Fe6In7GaO21 in Pm was studied in r²SCAN+U, where its V/N equals 11.8 Å^3/atom.
Within r²SCAN+rVV10, Ba2CaO2I2 in I4/mmm is found to have a V/N of 26.8 Å^3/atom.
Within r2SCAN meta-GGA, YRhGe2 in Immm is found to have a V/N of 18.8 Å^3/atom.
Sr3Ag4In7 in C2/m was studied in r2SCAN meta-GGA, where its V/N equals 25.5 Å^3/atom.
ScNiIn5 in P4/mmm was studied in r2SCAN meta-GGA, where its V/N equals 21.2 Å^3/atom.
ThRe2Si2 in Imma was studied in r2SCAN meta-GGA, where its V/N equals 17.9 Å^3/atom.
Ta2VMo in Fm-3m was studied in r2SCAN meta-GGA, where its V/N equals 16.5 Å^3/atom.
In the lab, PuPd (Pnma) shows a volume of 23.62 Å³/atom (diffraction). Within BEEF-vdW, PuPd in Pnma is found to have a V/N of 24.2 Å^3/atom.
Experimentally, C8H12O4 (P-1) has a volume of 8.54 Å³/atom (298 K, diffraction). Within r²SCAN+D3(BJ), C8H12O4 in P-1 is found to have a V/N of 7.9 Å^3/atom.
Within r2SCAN meta-GGA, Mo2Mn4Zn3C3 in C2/c is found to have a V/N of 12.0 Å^3/atom.
magnesium hexafluorostannate in P312 was studied in r2SCAN meta-GGA, where its V/N equals 12.4 Å^3/atom.
Within DFT (PBEsol), Hf2TaMo3 in Cmm2 is found to have a V/N of 17.4 Å^3/atom.
Hf5C4Cl2 in P-3m1 was studied in r2SCAN meta-GGA, where its V/N equals 15.1 Å^3/atom.
LuMoO4 in C2/c was studied in r²SCAN+U, where its V/N equals 11.7 Å^3/atom.
C9H7ClO2 in P2_1/c was studied in r²SCAN+rVV10, where its V/N equals 9.4 Å^3/atom.
Within r2SCAN meta-GGA, Zn3Se2Te in P3m1 is found to have a V/N of 24.6 Å^3/atom.
Within r2SCAN meta-GGA, BaSrPd4Si2 in P-6m2 is found to have a V/N of 21.9 Å^3/atom.
In the lab, unstrained AlCu (C2/m) shows a volume of 14.03 Å³/atom (diffraction). Within AM05, AlCu in P6/mmm ([1-100] axis strained uniaxially by +1.2%) is found to have a V/N of 14.9 Å^3/atom.
Ge2Te in P6_3/mmc was studied in r²SCAN+rVV10, where its V/N equals 22.8 Å^3/atom.
Hf2PdNi3Al2 in P3m1 was studied in MACE-MPA-0 (machine-learned potential), where its V/N equals 15.1 Å^3/atom.
Ti3W2MoB4 in Amm2 was studied in r2SCAN meta-GGA, where its V/N equals 11.3 Å^3/atom.
Within rev-vdW-DF2, TaNb2MoS8 in Pmm2 (under 1.5 GPa pressure) is found to have a V/N of 18.4 Å^3/atom.
CaCr2Al9 in P6/mmm was studied in r2SCAN meta-GGA, where its V/N equals 16.7 Å^3/atom.
Within SG4, Pd2Ge in P4/nmm (-2.4% (001) biaxial strain) is found to have a V/N of 14.7 Å^3/atom.
AlGaS2Te in Cc was studied in r2SCAN meta-GGA, where its V/N equals 25.8 Å^3/atom.
Within r²SCAN+D3(BJ), FeNb2S6 in Cm (Cm configuration, 56% heteroatomic pairs) is found to have a V/N of 18.3 Å^3/atom.
Sc5Si3 in P6_3/mcm was studied in r2SCAN meta-GGA, where its V/N equals 19.6 Å^3/atom.
VAu in P2/m was studied in HSE06 hybrid DFT, where its V/N equals 15.0 Å^3/atom.
Within r2SCAN meta-GGA, Cu2AsCl in P3m1 (under 4.5 GPa pressure) is found to have a V/N of 16.2 Å^3/atom.
Within r2SCAN meta-GGA, Li3Y2AlS6 in C2/m is found to have a V/N of 19.1 Å^3/atom.
Within DFT (PBEsol), Zr6RuS in P-1 is found to have a V/N of 20.3 Å^3/atom.
Within r²SCAN+rVV10, Ba2ScHfS6 in Fm-3m is found to have a V/N of 24.7 Å^3/atom.